- orthorhombic PtPd3 [Pmm2]: HSE12s (remark: doubtful) calculated band gap 0.0 eV
- tetragonal ordered WGe0.5Si1.5 [P4/mmm]: HSE06 calculated band gap 0.0 eV
- Mg2BrCl3 [R-3m]: HSE06 calculated band gap 6.5 eV
- orthorhombic Ir2CuNiAl4 [C222]: LDA calculated band gap 0.0 eV
- Rb2AgBiCl6 [I4/m], (100) surface, 7.3 Å film: LDA calculated band gap 2.8 eV
- tetragonal ordered InP0.2As0.8 [I-4m2]: HSE06 calculated band gap 0.5 eV
- monoclinic SrNi2Te3O8Cl2 [P21/c]: HSE06 calculated band gap 4.3 eV
- monoclinic Cs5AgS2 [P21/c]: an optimally tuned hybrid with spin-orbit coupling calculated band gap 2.9 eV
- KPH [P1]: evGW0@r2SCAN calculated band gap 4.0 eV
- tetragonal Cd3SeTe2 [P-4m2]: r2SCANh calculated band gap 1.5 eV
- orthorhombic K2MgBeP2 [Ibam]: HSE06 calculated band gap 2.4 eV
- Cs2NaMo3F12 [R-3m]: r2SCAN+U calculated band gap 3.8 eV
- corundum-type vanadium trioxide: HSE06 calculated band gap 2.0 eV; vs lab value: V2O3 (C2/c): band gap = 0.6 eV (at an unstated temperature)
- monoclinic Al3BN2Sb2 [Pm]: HSE06+D3(BJ) calculated band gap 0.0 eV
- monoclinic sodium cyanide [Cc]: evGW0@PBEsol calculated band gap 9.3 eV
- triclinic C4H5F3O3 [P-1], at 4.5 GPa: HSE06+D3 calculated band gap 6.7 eV